DFT results

| Crystal | Symmetry | System | Functional | Result | experiment |
|---|---|---|---|---|---|
| La4CoCu3 | P4/mmm | - | r²SCAN | average volume per atom 23.9 Å^3/atom | - |
| CaSnN2 | I-42d | - | HSE | frequency of the lowest Γ-point optical mode (negative values denote imaginary frequencies) 157.0 cm⁻¹ | - |
| C15 TiCo2 | - | Pb(Ti) center, 1 out of 8 | PET-OMat-S (machine-learned potential) | ΔE_sub 1.94 eV | - |
| Ba2BiNbO6 | C2/m | +0.8% uniaxial strain along [001] | HSE | calculated Eg 3.06 eV | Ba2BiNbO6 (double perovskite, R-3): band gap = 2.8 eV (film, 300 K, UV-vis-NIR absorption) |